Simulation summary

formula, space group, case, functional, remark, atomic volume [Å³/atom], measured
copper magnesium titanium telluride (Cu2MgTiTe4), "P-42m, no. 111", -, r2SCAN+rVV10, -, 28.5, -
Li-Hg-In compound Li8Hg2In, "R-3m, no. 166", -, r2SCAN meta-GGA, -, 17.8, -
Zr2O(AsO4)2, "Cmce, no. 64", -, r2SCAN0, -, 14.2, -
Li2SrGeSe2S2, "Fmm2, no. 42", -, r2SCAN meta-GGA, -, 22.6, -
cubic perovskite potassium tantalum oxide, -, -, r2SCAN meta-GGA, -, 12.7, "volume 12.69 Å³/atom (298 K, diffraction)"
Hg2Mg3S2Te3, "Imm2, no. 44", -, HISS, -, 29.3, -
silver manganese indium telluride (AgMn2InTe4), "I-42m, no. 121", -1.5% biaxial strain in the (001) plane, HSE06 hybrid DFT, -, 32.9, -
MgSn3C4N8, "R-3m, no. 166", -, BEEF-vdW, -, 15.4, -
calcium zinc silicide (Ca4Zn3Si), "Pmm2, no. 25", -, r2SCAN meta-GGA, -, 25.8, -
Zr-Ti-Zn compound ZrTiZn, "I4mm, no. 107", -, N12, -, 17.9, -
Li-Ga compound LiGa2, "Imma, no. 74", -, r2SCAN meta-GGA, -, 17.1, -
TiVO4(NO3), "Pbca, no. 61", -, r2SCAN+rVV10, -, 13.7, -
calcium platinum germanide (CaPt2Ge2), "P4/nmm, no. 129", -, r2SCAN meta-GGA, -, 18.8, -
barium oxide (Ba3O), "Cmme, no. 67", -, r2SCAN+rVV10, -, 53.9, -
Si3O6Br, C2/m, -, r2SCAN meta-GGA, -, 19.8, -
sodium aluminum fluoride (Na6AlF12), "R-3, no. 148", -, r2SCAN meta-GGA, -, 12.7, -
barium chromium neptunium oxide (Ba3CrNp2O9), "P-3m1, no. 164", -, r2SCAN meta-GGA, -, 15.2, -
SrLaAsSe, "C2, no. 5", -, GGA-PBEsol, -, 29.4, -
ScNi3, R-3m, -, r2SCAN meta-GGA, -, 12.9, -
NaLaHf2O6, R3, -, SCAN+rVV10, doubtful, 13.0, -
Ag2Ga2SeTe3, "C2, no. 5", -, HSE06 hybrid DFT, -, 29.4, -
ordered In0.5Al1.5S3, "R3m, no. 160", -, HSE06+D3, -, 19.9, -
potassium cobalt scandium fluoride (K2Co3ScF12), "C2/m, no. 12", -, r2SCAN+U, -, 16.0, -
In2V2Te5, P63/mmc, -, r2SCAN+rVV10, -, 30.5, -
Y2ScAlN4, Pmm2, -, GGA-PBEsol, -, 12.2, -
CuHg2GaTe3S, "Cm, no. 8", -, HISS+SOC, -, 28.2, -
Cr-Ga compound Cr3Ga, "Pm-3n, no. 223", -, r2SCAN meta-GGA, -, 14.3, volume 12.58 Å³/atom (diffraction)
cesium sodium cadmium oxide (CsNaCdO2), "C2/m, no. 12", -, r2SCAN meta-GGA, -, 19.5, -
Cu2HgGeSe2Te2, "Fmm2, no. 42", -, PET-OMAD-S (machine-learned potential), -, 25.4, -
Ti-Cu-Al compound Ti2CuAl, "Pmmm, no. 47", +1.5% biaxial strain in the (001) plane, r2SCAN meta-GGA, -, 15.3, -
GeSi2, "I41/amd, no. 141", at 0.5 GPa, GGA-PBEsol, -, 20.7, -
Ce2NiRh5B2, I4/mmm, -, GGA-PBEsol, -, 14.3, -